## CaLaNi₄Si₂ (#187)
DFT-r2SCAN results
imaginary part of the dielectric constant due to interband transitions at 3 eV: 9.1
imaginary part of the dielectric constant due to interband transitions at 5 eV: 6.1

## CdZn4Se4S (Imm2)
DFT-r2SCAN results
stiffness matrix element C44: 37.7 GPa
stiffness matrix element C55: 36.9 GPa
stiffness matrix element C66: 16.3 GPa

## AsNaO₅Ru (#15)
DFT-r2SCAN results
net magnetic moment μ: 0.00 Bohr magnetons per atom

## Ag₄GeNi₄ (#139)
optB88-vdW results
theoretical band gap: 0.00 eV

## MnO₆Sc₂Sn (#146)
r²SCAN+U results
me*: 0.54 m_e

## R-3m NaTmS2(10-14) on F-43m InP(110)
r²SCAN+rVV10 results
interface separation energy: 0.647 J m-2
minimum distance across the interface d_min: 2.69 Å
interface dipole (ID): -1.04 eV

## YVO4 (Cmcm)
DFT-PBEsol results
remark: without LO-TO splitting
highest optical phonon frequency at Γ: 931 cm^-1
observed: YVO4 (I41/amd): highest zone-centre phonon = 892 cm⁻¹ (Raman scattering)

## RuSiY (#62), (010)-oriented surface, slab thickness = 8.6 Å
r²SCAN+rVV10 results
WF: 3.76 eV

## AgRh₂Sn (#225)
PET-MAD-S 1.6 (machine-learned potential) results
K0: 140 GPa

## Au₂Ca₆Rh (#189)
DFT-r2SCAN results
electronic DOS at the Fermi energy: 0.39 per eV per atom

## Cs₂F₆KLa (#14)
DFT-r2SCAN results
energy above the convex hull: 20 meV/atom
E_coh: 4.68 eV atom⁻¹
ρ_calc: 4.08 g/cm³

## In₃Mg₂Pd₃ (#193)
DFT-r2SCAN results
ρλ along the worst axis: 22.6 ×10⁻¹⁶ Ω m²

## amorphous Ti48Ta25Nb7Te20 oxide
r²SCAN+rVV10 results
remark: a learned potential made the glass
density d: 5.39 g/cm³

## BaDyCuTe3 (Cmcm), at 600 K
r²SCAN+rVV10 results
frequency below which phonons contribute 50% of κL in 100 nm grains: 38 cm^-1
frequency below which phonons contribute 90% of κL in 100 nm grains: 94 cm^-1

## CrAsO4 (Pnma), (010) surface, ending in half a plane of Cr over O
r²SCAN+U results
atom-projected moment m of the Cr atoms closest to the surface: 2.34 μ_B

## EuIrSi₃ (#107)
DFT-r2SCAN results
rigidity modulus: 65.4 GPa
elastic modulus (E): 167 GPa
ν: 0.27
ρ_calc: 8.09 g/cm³
bulk modulus of elasticity: 121 GPa
universal anisotropy index A^U: 0.03